Computed values

YBCO (Ba2YCu3O7) was studied in r2SCANh, where its elastic stiffness coefficient c33 equals 162 GPa, its elastic stiffness coefficient c44 equals 59.2 GPa and its elastic stiffness coefficient c66 equals 100 GPa.

Within r2SCAN, SrMgSn [Pnma] is found to have a C11 of 84.5 GPa, a C12 of 16.9 GPa, a C13 of 17.0 GPa, a C22 of 85.8 GPa, a C23 of 32.5 GPa and a C33 of 58.2 GPa.

L10 PtV was studied in r2SCAN, where its centroid of the V-projected phonon DOS equals 217 cm-1 and its centroid of the Pt-projected phonon DOS equals 128 cm-1.

Substitutional Ni on the B site in hexagonal boron nitride was studied in r2SCAN+rVV10 with HSE06 band edges, where its E_ZPL (electron capture, initial charge 0) equals 2.80 eV, its E_rel (e⁻ capture at q = 0) equals 0.38 eV, its mean phonon energy E_ph for capture of an electron by the 0 charge state equals 122 meV, its classical electron capture barrier ΔE_b (initial charge 0) equals 3.89 eV, its PL peak position for radiative electron capture by the 0 charge state equals 2.43 eV and its free-to-bound emission linewidth at 300 K (electron capture in charge state 0) equals 0.51 eV.

Within PBEsol, Cu₂MgSe₄Si [I4̄2m] is found to have a volume per atom of 21.6 Å³ per atom. In experiments on Cu2MgSe4Si (Pmn21), the volume is 21.98 Å³/atom (293 K, diffraction).

Within r2SCAN, the (3̄22) surface of CrMn₂O₅ [P1̄] (CrMn2O5-terminated, with CrMn2O5 beneath) is found to have an outward relaxation of surface Cr atoms relative to the slab center of -0.29 Å.

Substitutional Si on the Al site in amorphous Al₀.₅N₀.₅ was studied in HSE06 (remark: this method missed its lab check in oxides; a learned potential made the glass; only 2 of 6 sites gave a value), where its trap level σ over sites (vertical transition 0 → +1, energies from E_v) equals 0.01 eV and its trap level σ over sites (vertical transition 0 → -1, energies from E_v) equals 0.22 eV.

Within r2SCAN, BaAgAl6 [P4/mmm] is found to have a near-Fermi-level density of states (DOS, window half-width ≈ 0.2 eV) of 0.273 states/eV per atom.

Within r2SCAN, ZnGaAlO4 [Imma] is found to have an rms displacement of Zn along the a axis at 298 K of 0.066 Å, an RMS atomic displacement (Zn, b axis, 298 K) of 0.067 Å, an rms displacement of Zn along c at 298 K of 0.066 Å, an rms displacement of Ga along the a axis at 298 K of 0.062 Å, an RMS atomic displacement (Ga, b axis, 298 K) of 0.055 Å and an rms displacement of Ga along c at 298 K of 0.060 Å.

CoLa₂Sb₄ [P4̄m2] was studied in r2SCAN, where its volume per atom equals 28.1 Å³ per atom.

A pair made of substitutional P on the Si site and a vacant Si site in zincblende GeSi (an ordered alloy) was studied in HSE06 (remark: P_Si–v_Si(-2) can rearrange into a lower defect; P_Si–v_Si(-3) can rearrange into a lower defect; P_Si–v_Si can rearrange into a lower defect), where its (3−/2−) triple acceptor level above the valence band equals 1.02 eV and its (3−/2−) triple acceptor level below the conduction band equals 0.08 eV.

Within r2SCAN, CaMgO₇Si₂Sr [P2₁] is found to have a maximum Pockels coefficient r_max of 1.00 pm/V, a (n³r)_max of 4.46 pm/V and a largest electro-optic n³r normalised to the permittivity along the field of 0.45 pm/V.